Calculated properties

[DFT (LDA)] Ti₂ZrVGe₂ [P-4m2], (001)-plane biaxial strain: -1%: volume per atom = 15.6 Å³/atom
[DFT (r2SCAN)] Cu3As [Pmmn]: volume per atom = 12.8 Å³/atom [lab value: Cu3As (P-3c1): volume 13.48 Å³/atom (diffraction)]
[DFT (r2SCAN)] Ir₄Zn₂InSn [P4/mmm]: volume per atom = 15.2 Å³/atom
[DFT (r2SCAN)] Cu₂Mg₀.₇₅Mn₀.₂₅SiSe₄ [Pmn2₁], chemically disordered alloy: volume per atom = 21.9 Å³/atom
[r2SCAN+D3(BJ)] GaSH [Amm2]: volume per atom = 18.9 Å³/atom
[DFT (r2SCAN)] Ca₂Zn₂In₃ [Cmcm]: volume per atom = 24.7 Å³/atom
[HISS] Ba2CaMoO6 [C2/m]: volume per atom = 14.5 Å³/atom [lab value: Ba2CaMoO6 (Fm-3m): volume 14.71 Å³/atom (diffraction)]
[r2SCAN+U] Ba2V3O9 [P21]: volume per atom = 14.9 Å³/atom [lab value: volume 14.70 Å³/atom (diffraction)]
[DFT (r2SCAN)] Ti₆Ga₂C [P-3m1]: volume per atom = 15.1 Å³/atom
[r2SCAN+U+rVV10] TlBaCrCl₆ [P-31c]: volume per atom = 29.7 Å³/atom
[MACE-MPA-0 (machine-learned potential)] Zr4N3O [Cmmm]: volume per atom = 12.4 Å³/atom
[r2SCAN-L] LaLuCu₂O₆ [R32], pressurized to 12 GPa: volume per atom = 10.5 Å³/atom
[DFT (PBEsol)] Np₂Rh₂Sn [P4/mbm], under uniaxial strain of +2% in the [001] direction: volume per atom = 19.8 Å³/atom
[hybrid DFT (HSE06)] KNa2TlBr4 [P2/m]: volume per atom = 32.1 Å³/atom
[OFR2] MgMoMn₂B₄ [Pmmm]: volume per atom = 9.5 Å³/atom
[MACE-MPA-0 (machine-learned potential)] Sc₂In₂GaN₅ [R-3m]: volume per atom = 11.7 Å³/atom
[GFN1-xTB (tight binding)] NbPtS₄ [P2/m] (remark: doubtful: it relaxed to a cell whose proportions differ from the given one's by over 8%): volume per atom = 16.3 Å³/atom
[r2SCAN+rVV10] Rb₃AuCl₆ [P2₁/c]: volume per atom = 30.0 Å³/atom
[WC] NiCo₃Al₄ [P4/mmm]: volume per atom = 11.5 Å³/atom
[DFT (r2SCAN)] Rh2SiSb [Pmc21]: volume per atom = 16.5 Å³/atom
[DFT (r2SCAN)] CaIn₇ [Fm-3m]: volume per atom = 26.2 Å³/atom
[DFT (r2SCAN)] LiBaNpO₅ [C2/c]: volume per atom = 16.1 Å³/atom
[DFT (PBEsol)] HgZn₂CdTe₄ [Pm]: volume per atom = 30.9 Å³/atom
[DFT (PBEsol)] PuRh₂Si₂ [I4/mmm], (100)-plane biaxial strain: +3% (remark: not the ground state): volume per atom = 16.5 Å³/atom
[DFT (r2SCAN)] CdPuF6 [Fm-3m]: volume per atom = 20.8 Å³/atom
[PET-OMat-S (machine-learned potential)] InGa₅P₄As₂ [P3m1]: volume per atom = 22.7 Å³/atom
[HSE06+D3] SbICl₂ [Pnma]: volume per atom = 31.6 Å³/atom
[r2SCANh] Ag₄MnIr₃(SO₄)₈ [P-1]: volume per atom = 12.6 Å³/atom
[r2SCAN+U] LiScCr₂O₈ [C2/m]: volume per atom = 12.6 Å³/atom
[hybrid DFT (HSE06)] Ir₂Ni [P-3m1], under uniaxial strain of -1% in the [11-20] direction: volume per atom = 13.3 Å³/atom
[r2SCAN+rVV10] CdSeCl [P2/m]: volume per atom = 27.1 Å³/atom
[r2SCAN+rVV10] Hg₃Te₂Se [Imm2]: volume per atom = 32.7 Å³/atom